DFT results

r2SCAN predicts that cubic MnFeNiSn (F4̄3m, no. 216) has an elastic shear modulus of 70.8 GPa, an elastic modulus of 182 GPa, a Poisson's ratio ν of 0.29, a theoretical density of 8.72 g/cm^3, a bulk modulus of elasticity of 144 GPa and a universal anisotropy of 1.0.

r2SCAN predicts that HfPdGa (P-62c) has an elastic shear modulus of 73.0 GPa, an elastic modulus of 190 GPa, a Poisson's ratio ν of 0.30, a theoretical density of 11.5 g/cm^3, a bulk modulus of elasticity of 158 GPa and a universal anisotropy of 0.23.

r2SCAN predicts that Hf4SnSi (P4/mcc) has an elastic shear modulus of 88.1 GPa, an elastic modulus of 217 GPa, a Poisson's ratio ν of 0.23, a theoretical density of 11.7 g/cm^3, a bulk modulus of elasticity of 133 GPa and a universal anisotropy of 0.15.

r2SCAN predicts that orthorhombic Ca₃GeS₄ (Pmm2, no. 25) has an elastic shear modulus of 37.4 GPa, an elastic modulus of 92.4 GPa, a Poisson's ratio ν of 0.23, a theoretical density of 2.94 g/cm^3, a bulk modulus of elasticity of 58.0 GPa and a universal anisotropy of 0.48.

r2SCAN predicts that orthorhombic Sc₅SbSe₄ (Immm, no. 71) has an elastic shear modulus of 44 GPa and an elastic modulus of 113 GPa.

r2SCAN+rVV10 predicts that claudetite II (As2O3) (P21/c) has an elastic shear modulus of 14.0 GPa, an elastic modulus of 34.4 GPa, a Poisson's ratio ν of 0.23, a theoretical density of 4.11 g/cm^3, a bulk modulus of elasticity of 18.4 GPa and a universal anisotropy of 1.4. As measured, As2O3 (P21/c) has a density of 4020 kg/m³ (monoclinic (claudetite II)) and a bulk modulus of 15.4 GPa (fitted together with its high-pressure forms, by compression). As measured, As2O3 (amorphous) has a shear modulus of 4.5 GPa, a Young's modulus of 11.9 GPa and a Poisson's ratio of 0.32.

r2SCAN gives Nb3Fe8Ga (P3m1) an elastic shear modulus of 81.4 GPa, an elastic modulus of 209 GPa, a Poisson's ratio ν of 0.28, a theoretical density of 8.22 g/cm^3, a bulk modulus of elasticity of 160 GPa and a universal anisotropy of 0.15.

r2SCAN predicts that hexagonal pentacopper silicide (P6̄2m, no. 189) has an elastic shear modulus of 47.5 GPa, an elastic modulus of 130 GPa, a Poisson's ratio ν of 0.37, a theoretical density of 8.31 g/cm^3, a bulk modulus of elasticity of 167 GPa and a universal anisotropy of 0.89. In the lab, Cu5Si (γ, β-Mn type, P4132) shows a density of 7.94 g/cm³.

r2SCAN gives Sr3Ag2Sn (Cmmm) an elastic shear modulus of 19.4 GPa, an elastic modulus of 48.6 GPa, a Poisson's ratio ν of 0.25, a theoretical density of 5.36 g/cm^3, a bulk modulus of elasticity of 32.7 GPa and a universal anisotropy of 0.14.

r2SCAN gives orthorhombic CeNi₅B₂ (Immm, no. 71) an elastic shear modulus of 89 GPa and an elastic modulus of 233 GPa.

r2SCAN gives L12 NbZn₃ (Pm3̄m, no. 221) an elastic shear modulus of 80.9 GPa, an elastic modulus of 203 GPa, a Poisson's ratio ν of 0.25, a theoretical density of 8.08 g/cm^3, a bulk modulus of elasticity of 137 GPa and a universal anisotropy of 0.31.

r2SCAN gives hexagonal TiMnB₄ (P6/mmm, no. 191) an elastic shear modulus of 216 GPa, an elastic modulus of 497 GPa, a Poisson's ratio ν of 0.15, a theoretical density of 4.96 g/cm^3, a bulk modulus of elasticity of 228 GPa and a universal anisotropy of 0.31.

r2SCAN+rVV10 predicts that Aurivillius-phase SrBi2Ta2O9 (Cmc21) has an elastic shear modulus of 69 GPa and an elastic modulus of 162 GPa.

r2SCAN predicts that tetragonal Hf₅Ga₃ (I4/mcm, no. 140) has an elastic shear modulus of 69 GPa and an elastic modulus of 175 GPa.

r2SCAN predicts that cubic Sr₂MgSbO₆ (Fm3̄m, no. 225) has an elastic shear modulus of 70.4 GPa, an elastic modulus of 179 GPa, a Poisson's ratio ν of 0.27, a theoretical density of 5.43 g/cm^3, a bulk modulus of elasticity of 132 GPa and a universal anisotropy of 0.09.